Calculated properties

With DFT-r2SCAN, we obtain for Pt3LaGe [Cmcm, No. 63] a ΔE_hull of 0.0 meV/atom, a cohesive energy of the solid of 5.99 eV atom⁻¹, a total DOS at the Fermi energy of 0.45 per eV per atom, a band value of the electronic specific heat coefficient of 5.35 mJ/(mol K²), a ρ_calc of 13.66 g/cm3 and a ΔHf (incl. SOC) of -0.980 eV atom⁻¹.
Calculations on Sn2PtBaGe [I4mm, No. 107] with DFT-r2SCAN yield a ΔE_hull of 1 meV/atom, a cohesive energy of the solid of 4.34 eV atom⁻¹, a total DOS at the Fermi energy of 0.29 per eV per atom, a band value of the electronic specific heat coefficient of 3.40 mJ/(mol K²), a ρ_calc of 8.47 g/cm3 and a ΔHf (incl. SOC) of -0.704 eV atom⁻¹.
Calculations on C28H14I2N4S12 [P-1, No. 2] with r2SCAN+rVV10 yield a ΔE_hull of 378 meV/atom, a cohesive energy of the solid of 4.90 eV atom⁻¹, a total DOS at the Fermi energy of 0.12 per eV per atom, a band value of the electronic specific heat coefficient of 17.4 mJ/(mol K²), a ρ_calc of 2.11 g/cm3 and a ΔHf (incl. SOC) of 0.222 eV atom⁻¹.
Calculations on IrNa5O6 [C2/m, No. 12] with DFT-r2SCAN yield a ΔE_hull of 0.0 meV/atom, a cohesive energy of the solid of 3.89 eV atom⁻¹, a total DOS at the Fermi energy of 0.41 per eV per atom, a band value of the electronic specific heat coefficient of 11.6 mJ/(mol K²), a ρ_calc of 4.72 g/cm3 and a ΔHf (incl. SOC) of -1.438 eV atom⁻¹.
Calculations on W4VNb5 [P4/mmm, No. 123] with DFT-r2SCAN yield a ΔE_hull of 46 meV/atom, a cohesive energy of the solid of 6.88 eV atom⁻¹, a total DOS at the Fermi energy of 0.79 per eV per atom, a band value of the electronic specific heat coefficient of 18.5 mJ/(mol K²), a ρ_calc of 12.42 g/cm3 and a ΔHf (incl. SOC) of -0.004 eV atom⁻¹.
Calculations on GaIn4Zr5 [P4/mmm, No. 123] with DFT-r2SCAN yield a ΔE_hull of 27 meV/atom, a cohesive energy of the solid of 4.55 eV atom⁻¹, a total DOS at the Fermi energy of 0.55 per eV per atom, a band value of the electronic specific heat coefficient of 12.9 mJ/(mol K²) and a ρ_calc of 7.68 g/cm3.
Calculations on Co9ZrY2 [R-3m, No. 166] with DFT-r2SCAN yield a ΔE_hull of 87 meV/atom, a cohesive energy of the solid of 4.78 eV atom⁻¹, a total DOS at the Fermi energy of 1.14 per eV per atom, a band value of the electronic specific heat coefficient of 32.2 mJ/(mol K²) and a ρ_calc of 7.81 g/cm3.
With DFT-r2SCAN, we obtain for TaWMn4 [F-43m] a ΔE_hull of 103 meV/atom, a cohesive energy of the solid of 4.75 eV atom⁻¹, a total DOS at the Fermi energy of 0.94 per eV per atom, a band value of the electronic specific heat coefficient of 13.26 mJ/(mol K²), a ρ_calc of 12.21 g/cm3 and a ΔHf (incl. SOC) of 0.052 eV atom⁻¹.
With DFT-r2SCAN, we obtain for Rh4Y3As4 [Immm, No. 71] a ΔE_hull of 47 meV/atom, a cohesive energy of the solid of 5.29 eV atom⁻¹, a total DOS at the Fermi energy of 0.38 per eV per atom, a band value of the electronic specific heat coefficient of 9.8 mJ/(mol K²) and a ρ_calc of 8.26 g/cm3.
Calculations on CoCa [R-3m, No. 166] with r2SCAN+rVV10 yield a ΔE_hull of 114 meV/atom, a cohesive energy of the solid of 3.49 eV atom⁻¹, a total DOS at the Fermi energy of 0.50 per eV per atom, a band value of the electronic specific heat coefficient of 2.38 mJ/(mol K²) and a ρ_calc of 3.32 g/cm3.
With DFT-r2SCAN, we obtain for Mn13Si3 [P4mm, No. 99] a ΔE_hull of 60 meV/atom, a cohesive energy of the solid of 3.65 eV atom⁻¹, a total DOS at the Fermi energy of 0.61 per eV per atom, a band value of the electronic specific heat coefficient of 22.9 mJ/(mol K²) and a ρ_calc of 6.61 g/cm3.
Calculations on GaIr3Hf3Ge2 [P-62m, No. 189] with DFT-r2SCAN yield a ΔE_hull of 0.0 meV/atom, a cohesive energy of the solid of 6.60 eV atom⁻¹, a total DOS at the Fermi energy of 0.32 per eV per atom, a band value of the electronic specific heat coefficient of 6.75 mJ/(mol K²), a ρ_calc of 14.96 g/cm3 and a ΔHf (incl. SOC) of -0.921 eV atom⁻¹.
With DFT-r2SCAN, we obtain for Al3MnSc2 [R-3m, No. 166] a ΔE_hull of 0.0 meV/atom, a cohesive energy of the solid of 4.18 eV atom⁻¹, a total DOS at the Fermi energy of 0.58 per eV per atom, a band value of the electronic specific heat coefficient of 8.16 mJ/(mol K²) and a ρ_calc of 3.53 g/cm3.
With DFT-r2SCAN, we obtain for Rh3Ni12Co [P4/mmm, No. 123] a ΔE_hull of 17 meV/atom, a cohesive energy of the solid of 4.79 eV atom⁻¹, a total DOS at the Fermi energy of 1.04 per eV per atom, a band value of the electronic specific heat coefficient of 39.4 mJ/(mol K²) and a ρ_calc of 9.83 g/cm3.
Calculations on Pu2Tl3O7 [Cmmm, No. 65] with r2SCAN+rVV10 yield a ΔE_hull of 156 meV/atom, a cohesive energy of the solid of 4.92 eV atom⁻¹, a total DOS at the Fermi energy of 0.30 per eV per atom, a band value of the electronic specific heat coefficient of 8.4 mJ/(mol K²), a ρ_calc of 10.03 g/cm3 and a ΔHf (incl. SOC) of -2.083 eV atom⁻¹.
Calculations on SnNi14Nb [P4/mmm, No. 123] with DFT-r2SCAN yield a ΔE_hull of 53 meV/atom, a cohesive energy of the solid of 4.73 eV atom⁻¹, a total DOS at the Fermi energy of 0.87 per eV per atom, a band value of the electronic specific heat coefficient of 32.6 mJ/(mol K²), a ρ_calc of 9.37 g/cm3 and a ΔHf (incl. SOC) of -0.052 eV atom⁻¹.
Calculations on Zn3RhY [P2_1/m, No. 11] with DFT-r2SCAN yield a ΔE_hull of 55 meV/atom, a cohesive energy of the solid of 3.31 eV atom⁻¹, a total DOS at the Fermi energy of 0.43 per eV per atom, a band value of the electronic specific heat coefficient of 5.05 mJ/(mol K²) and a ρ_calc of 7.62 g/cm3.
Calculations on Ga2BaSb2 [R-3m, No. 166] with r2SCAN+rVV10 yield a ΔE_hull of 60 meV/atom, a cohesive energy of the solid of 3.38 eV atom⁻¹, a total DOS at the Fermi energy of 0.006 per eV per atom, a band value of the electronic specific heat coefficient of 0.070 mJ/(mol K²), a ρ_calc of 5.62 g/cm3 and a ΔHf (incl. SOC) of -0.605 eV atom⁻¹. In experiments on Ga2BaSb2 (orthorhombic, Pnma), the density is 5.95 g/cm³ (calculated from X-ray cell).
Calculations on Pd3AgF9 [C2/c, No. 15] with DFT-r2SCAN yield a ΔE_hull of 103 meV/atom, a cohesive energy of the solid of 3.11 eV atom⁻¹, a total DOS at the Fermi energy of 0.16 per eV per atom, a band value of the electronic specific heat coefficient of 4.9 mJ/(mol K²) and a ρ_calc of 4.94 g/cm3.
Calculations on CuMgSi2As4 [I-4, No. 82] with DFT-r2SCAN yield a ΔE_hull of 67 meV/atom, a cohesive energy of the solid of 3.49 eV atom⁻¹, a total DOS at the Fermi energy of 0.65 per eV per atom, a band value of the electronic specific heat coefficient of 12.24 mJ/(mol K²) and a ρ_calc of 4.21 g/cm3.
With DFT-r2SCAN, we obtain for PtNbZr2 [P4/mmm, No. 123] a ΔE_hull of 94 meV/atom, a cohesive energy of the solid of 6.40 eV atom⁻¹, a total DOS at the Fermi energy of 0.85 per eV per atom, a band value of the electronic specific heat coefficient of 8.04 mJ/(mol K²), a ρ_calc of 10.29 g/cm3 and a ΔHf (incl. SOC) of -0.523 eV atom⁻¹.
With DFT-r2SCAN, we obtain for Y2Ni3PtIn2 [P3m1] a ΔE_hull of 115 meV/atom, a cohesive energy of the solid of 4.65 eV atom⁻¹, a total DOS at the Fermi energy of 0.67 per eV per atom, a band value of the electronic specific heat coefficient of 12.72 mJ/(mol K²), a ρ_calc of 8.84 g/cm3 and a ΔHf (incl. SOC) of -0.564 eV atom⁻¹.
With DFT-r2SCAN, we obtain for PtVNb2 [P4_2/mmc, No. 131] a ΔE_hull of 24 meV/atom, a cohesive energy of the solid of 6.25 eV atom⁻¹, a total DOS at the Fermi energy of 0.92 per eV per atom, a band value of the electronic specific heat coefficient of 8.72 mJ/(mol K²), a ρ_calc of 10.93 g/cm3 and a ΔHf (incl. SOC) of -0.452 eV atom⁻¹.
With DFT-r2SCAN, we obtain for Sc2HfSe4 [C2/m] a ΔE_hull of 52 meV/atom, a cohesive energy of the solid of 5.24 eV atom⁻¹, a total DOS at the Fermi energy of 0.20 per eV per atom, a band value of the electronic specific heat coefficient of 3.29 mJ/(mol K²), a ρ_calc of 6.03 g/cm3 and a ΔHf (incl. SOC) of -1.733 eV atom⁻¹.
With DFT-r2SCAN, we obtain for Al3AgPd4La2 [P-4m2, No. 115] a ΔE_hull of 48 meV/atom, a cohesive energy of the solid of 4.56 eV atom⁻¹, a total DOS at the Fermi energy of 0.55 per eV per atom, a band value of the electronic specific heat coefficient of 13.0 mJ/(mol K²) and a ρ_calc of 7.38 g/cm3.
With DFT-r2SCAN, we obtain for Zn4Au3MgCa2 [P-4m2, No. 115] a ΔE_hull of 52 meV/atom, a cohesive energy of the solid of 2.70 eV atom⁻¹, a total DOS at the Fermi energy of 0.42 per eV per atom, a band value of the electronic specific heat coefficient of 9.9 mJ/(mol K²), a ρ_calc of 7.96 g/cm3 and a ΔHf (incl. SOC) of -0.505 eV atom⁻¹.
Calculations on RuLuB2 [Pnma, No. 62] with DFT-r2SCAN yield a ΔE_hull of 0.0 meV/atom, a cohesive energy of the solid of 6.46 eV atom⁻¹, a total DOS at the Fermi energy of 0.58 per eV per atom, a band value of the electronic specific heat coefficient of 5.44 mJ/(mol K²) and a ρ_calc of 10.42 g/cm3. In experiments on it, the Sommerfeld coefficient is 7.04 mJ/(mol K²) (at a low temperature, from the heat capacity).
With DFT-r2SCAN, we obtain for Ag3PdSr3 [C2/m, No. 12] a ΔE_hull of 32 meV/atom, a cohesive energy of the solid of 2.94 eV atom⁻¹, a total DOS at the Fermi energy of 0.42 per eV per atom, a band value of the electronic specific heat coefficient of 6.86 mJ/(mol K²) and a ρ_calc of 5.71 g/cm3.
Calculations on In2Ni9Ti [P4/mmm, No. 123] with DFT-r2SCAN yield a ΔE_hull of 42 meV/atom, a cohesive energy of the solid of 4.47 eV atom⁻¹, a total DOS at the Fermi energy of 0.79 per eV per atom, a band value of the electronic specific heat coefficient of 22.4 mJ/(mol K²) and a ρ_calc of 9.14 g/cm3.
With DFT-r2SCAN, we obtain for Y2Al2Ge2C [I4/mmm] a ΔE_hull of 46 meV/atom, a cohesive energy of the solid of 5.01 eV atom⁻¹, a total DOS at the Fermi energy of 0.11 per eV per atom, a band value of the electronic specific heat coefficient of 1.82 mJ/(mol K²) and a ρ_calc of 5.10 g/cm3.
Calculations on Yb3Cu3Te4O12Cl6 [P2/c, No. 13] with r2SCAN+rVV10 yield a ΔE_hull of 0.0 meV/atom, a cohesive energy of the solid of 4.30 eV atom⁻¹, a total DOS at the Fermi energy of 0.32 per eV per atom, a band value of the electronic specific heat coefficient of 21.0 mJ/(mol K²) and a ρ_calc of 5.84 g/cm3.
With r2SCAN+rVV10, we obtain for AlSrI [R3m, No. 160] a ΔE_hull of 73 meV/atom, a cohesive energy of the solid of 3.44 eV atom⁻¹, a total DOS at the Fermi energy of 0.15 per eV per atom, a band value of the electronic specific heat coefficient of 1.08 mJ/(mol K²), a ρ_calc of 3.72 g/cm3 and a ΔHf (incl. SOC) of -1.052 eV atom⁻¹.